Computed values

SnHgAg2Se4 in Pmn2_1 / DFT-PBEsol / mean atomic volume: 27.4 Å3/atom; vs expt.: volume 27.13 Å³/atom (diffraction)
Am2KBr6 in P-31m / r2SCAN+rVV10 / magnetisation μ0M: 0.45 T / spin polarization P at the Fermi energy: 100 %
Mg2Ca2GeSi in P4mm, Va(Ca), 1a (0, 0, 0) / r2SCAN with HSE06 band edges / (0/1-) thermodynamic transition level above the valence band edge: 0.01 eV / (0/1-) thermodynamic transition level below the conduction band edge: 0.48 eV / (1-/2-) thermodynamic transition level above the valence band edge: 0.04 eV / (1-/2-) thermodynamic transition level below the conduction band edge: 0.45 eV
Ti3Y5N8 in R-3m, temperature: 300 / self-consistent phonons (a learned potential corrected by r2SCAN, on DFT's structure as the potential relaxed it when warm) / minimum static SCPH frequency in the supercell at 300 K with a machine-learned potential corrected to r2SCAN: 58 cm^-1 / static ω of the softest cell-doubling phonon (T = 300 K, SCPH, r²SCAN-corrected ML potential): 58 cm^-1 / static frequency of the lowest Γ-point optical phonon at 300 K from SCPH with an r2SCAN-corrected potential: 90 cm^-1 / anharmonicity measure σ including zero-point motion at 300 K from SCPH with an r2SCAN-corrected potential: 0.22 / equilibrium volume at 300 K (SCPH, r2SCAN-corrected MLIP): 12.61 Å3/atom / SCPH lattice vibrational free energy at 300 K (r2SCAN-corrected machine-learned force field): 33.6 meV per atom
C8H18N8O4S2 in P2_1/c / r2SCAN+rVV10 shifted to the HSE06 gap / index of refraction at 589 nm for light polarized 42° from the c-axis: 1.67 / RI at 589 nm (along b): 1.70 / refractive index at 589 nm for light polarized at 24° to a: 1.94
U2Mo in Fmmm / DFT-r2SCAN / 6d-projected electron count per U site in the occupied bands: 2.8 / centroid of the occupied U 6d PDOS (EF = 0): -2.38 eV / 5f-projected electron count per U site in the occupied bands: 3.0 / centroid of the occupied U 5f PDOS (EF = 0): -1.04 eV / 4d-projected electron count per Mo site in the occupied bands: 5.0 / centroid of the occupied Mo 4d PDOS (EF = 0): -1.90 eV
Ga3Nb4Ta in I4/mcm / DFT-r2SCAN (remark: metallic, and in good metals electrons carry most of the heat) / Pugh ratio (K/G): 2.00 / longitudinal sound velocity vL: 5.63 km/s / shear wave velocity: 3.09 km/s / Debye sound velocity vD: 3.44 km/s / characteristic Debye temperature Θ: 400 K / theoretical minimum κL: 1.0 W m-1 K-1
MnLaC2 in Cc / DFT-r2SCAN / La magnetic moment: -0.11 μB / Mn magnetic moment: 2.58 μB
La3Sb2Te in Immm / DFT-PBEsol / net spin moment: 0.00 μB per atom
VTa9O25 in I-4 / DFT-r2SCAN / high-frequency relative permittivity: 4.73 / vibrational part of the static dielectric constant: 37.2 / refractive index: 2.17 / birefringence: 0.085 / reflectivity below the band gap: 0.137 / electronic polarizability volume: 62.7 Å³ per formula unit
OsB in P-6m2, (10-11) surface / DFT-r2SCAN / surface energy γ: 3.43 J/m²
Ca3SnO (110)/cubic ZnS (110) junction / r2SCAN+rVV10 / work of separation W_sep: 1.49 J/m² / shortest interfacial contact distance: 2.59 Å / interface dipole barrier: -2.70 eV
C18H10Cl8CuF4N2S2 in P-1 / r2SCAN+rVV10 / mean combined spin moment of each Cu atom and the polarization it induces: 1 μB
YSbF8 in P2_1/m / DFT-r2SCAN / root mean square displacement (RMSD) of Y along the crystallographic a axis at 298 K: 0.094 Å / square root of the b-axis mean-square displacement of Y at 298 K: 0.080 Å / Y c-axis RMS displacement at 298 K: 0.090 Å / root mean square displacement (RMSD) of Sb along the crystallographic a axis at 298 K: 0.091 Å / square root of the b-axis mean-square displacement of Sb at 298 K: 0.089 Å / Sb c-axis RMS displacement at 298 K: 0.086 Å
Pt4Pd5Nb2Hf in I4/mmm / DFT-r2SCAN / mean net atomic charge of Hf from Bader analysis: 1.95 e / mean net atomic charge of Nb from Bader analysis: 1.59 e / mean net atomic charge of Pd from Bader analysis: -0.44 e / mean net atomic charge of Pt from Bader analysis: -0.74 e
Sn2Al2Sr3 in Immm / DFT-r2SCAN / room-temperature resistivity: 78.0 μΩ-cm
CuSb2F12 in P-1 / r2SCAN+rVV10 / elastic shear modulus: 16.4 GPa / Young modulus: 41.4 GPa / Poisson ratio: 0.26 / crystallographic density Dx: 4.66 g/cm³ / bulk modulus (K): 27.8 GPa / universal elastic anisotropy (AU): 0.97
UHgO4 in Cmmm / r2SCAN+rVV10 / EST (electron): 0.49 eV / self-trapped electron level depth: 1.06 eV
Re2AgNaO8 in C2/m / r2SCAN+SOC / spin-splitting energy ΔE (VB): 0.00 meV / valence-band spin-splitting constant: 0.00 eV Å / conduction-band spin splitting: 0.00 meV / CB spin-splitting coefficient α: 0.00 eV Å
ScAlN2 (010) [wurtzite (10-10)] on top of CaHCl (001) / r2SCAN+rVV10 with HSE06 band edges / ΔEv (ScAlN2 relative to CaHCl): 2.81 eV / ΔEc (ScAlN2 relative to CaHCl): 2.10 eV
Mn2CoS4 in C2/m / r2SCAN+SOC / orbital moment μL of Co for b-axis magnetisation: 0.089 μB
Y2PdSe in Cmcm / DFT-r2SCAN / Y 4d contribution to N(EF) in states per eV per Y atom: 0.82 / Pd 4d contribution to N(EF) in states per eV per Pd atom: 0.12 / Se 4p contribution to N(EF) in states per eV per Se atom: 0.071
SiSeS in Cmmm, N(Se), growth conditions most conducive to defect formation / r2SCAN+rVV10 with HSE06 band edges (remark: further charges may be stable) / midgap formation energy: 2.01 eV
chalcopyrite SnZnP2 in I-42d / DFT-r2SCAN / enthalpy of formation: -0.28 eV per atom; vs expt.: formation enthalpy -86.6 kJ/mol
Cu2MgMnS4 in I-42m / DFT-r2SCAN / mean onsite force constant of the copper atoms: 86 N/m / mean onsite force constant of the magnesium atoms: 101 N/m / mean onsite force constant of the manganese atoms: 157 N/m / mean onsite force constant of the sulfur atoms: 129 N/m
Pb6AmF15 in R3m / DFT-r2SCAN / Am magnetic moment: 5.53 μB
BaLaBS4 in P21/m, (10-1) surface, ending in La over 2 S / DFT-r2SCAN / outward displacement of the outermost La atoms relative to the slab centre: -0.30 Å
Ni2V2O7 in C2/c / DFT-HSE06 (remark: not the ground state) / enthalpy of formation: -2.11 eV per atom
La2NiAl4Ge2 in I4/mmm / r2SCAN-L / calculated electronic band gap: 0.00 eV
TaHf3S2Se6 in P2/m, neutral Se(S), 36-atom simulation cell / r2SCAN+D3(BJ) / density of states within about 0.4 eV of the Fermi energy: 0.292 states/eV per atom
HgLiFrSe2 in I-4m2, (100) slab, 4.4 Å thick layer / DFT-r2SCAN / surface electron affinity χ: 3.05 eV
MnBaSbSe4 in P4/nbm / DFT-r2SCAN / crystallographic density Dx: 4.75 g/cm³ / decomposition energy (negative if stable): 88 meV per atom / cohesive energy Ec: 3.57 eV per atom